Simulation summary

[r2SCAN+rVV10] orthorhombic LuTe₃ (Cmcm): formation energy = -0.94 eV/atom
[r2SCAN+rVV10 with HSE06 band edges] rhombohedral Ti₂O₃(011̄2)/tetragonal WO₃(001) Schottky contact (remark: this method failed a lab check: a barrier's change between two metals on one substrate): electron barrier = -0.99 eV, hole barrier = 2.65 eV
[DFT-r2SCAN] hexagonal LaPdGe (P6̄m2): states at the Fermi level per eV per atom of its element (La 5d) = 0.36, states at the Fermi level per eV per atom of its element (La 4f) = 0.067, states at the Fermi level per eV per atom of its element (Pd 4d) = 0.19, states at the Fermi level per eV per atom of its element (Ge 4s) = 0.009, states at the Fermi level per eV per atom of its element (Ge 4p) = 0.44
[DFT-r2SCAN] monoclinic Ti₁₀FeSb₅ (C2): lattice constant a = 11.70 Å, lattice constant b = 10.46 Å, lattice constant c = 5.237 Å
[DFT-PBEsol] xenotime-type LuPO₄, P = 8 GPa: lowest optical phonon at the zone centre (negative if imaginary) = 73.44 cm⁻¹, mean lattice thermal conductivity at 300 K = 18.71 W/(m K), lattice thermal conductivity across the c axis at 300 K = 17.97 W/(m K), lattice thermal conductivity along the c axis at 300 K = 20.19 W/(m K), mean lattice thermal conductivity at 300 K with a single isotope of each element = 18.72 W/(m K); vs experiment: LuPO4 (I41/amd) at ambient pressure: thermal conductivity = 11.97 W/(m K) (polycrystal, 98% dense, 293 K, from thermal diffusivity and specific heat)
[HSE06 + spin-orbit coupling] orthorhombic AgInSe₂: undoped conductivity over relaxation time (a, 600 K) = 0.00023 ×10¹⁸ per Ω m s, undoped conductivity over relaxation time (a, 900 K) = 0.011 ×10¹⁸ per Ω m s, undoped conductivity over relaxation time (b, 600 K) = 0.00021 ×10¹⁸ per Ω m s, undoped conductivity over relaxation time (b, 900 K) = 0.010 ×10¹⁸ per Ω m s, undoped conductivity over relaxation time (c, 600 K) = 0.00024 ×10¹⁸ per Ω m s, undoped conductivity over relaxation time (c, 900 K) = 0.011 ×10¹⁸ per Ω m s
[r2SCAN with HSE06 band edges] orthorhombic CaIn₂S₄ (Cccm), N_S defect, Wyckoff 8l, x/a = 0.21, y/b = 0.93, z/c = 0 (remark: further charges may be stable): zero phonon line (electron capture at charge 0) = 1.88 eV, relaxation energy (electron capture at charge 0) = 1.09 eV, mean phonon energy (electron capture at charge 0) = 20 meV, lower bound on the Huang Rhys factor (electron capture at charge 0) = 53.1, classical barrier to nonradiative capture (electron capture at charge 0) = 0.14 eV, emission peak if radiative (electron capture at charge 0) = 0.79 eV
[DFT-PBEsol] cubic Li₂CoZnH₆ (Fm3̄m): density = 3.24 g/cm³, energy above competing phases = 68 meV/atom, states at Fermi level = 0.15 per eV per atom
[r2SCAN+U] rhombohedral Cu₃MgFe₂O₈ (R3̄m): calculated whole band gap of the insulating spin = 2.51 eV
[DD-RSH-CAM] monoclinic Bi₁₀Mo₃O₂₄ (C2), Biᵢ defect (remark: further charges may be stable): transition level above valence band (-1/-2) = 3.57 eV, transition level below conduction band (-1/-2) = 1.01 eV, transition level above valence band (-2/-3) = 3.67 eV, transition level below conduction band (-2/-3) = 0.91 eV
[DFT-r2SCAN] tetragonal MgNiZn (I4mm): wavelength (dip in reflectance) = 520 nm, reflectance (dip in reflectance) = 44 %
[r2SCAN+rVV10 with HSE06 band edges] tetragonal CuBSe₂(110) with a tetragonal LaCuOSe(100) overlayer: valence offset (film less substrate) = 0.783 eV, conduction offset (film less substrate) = 1.06 eV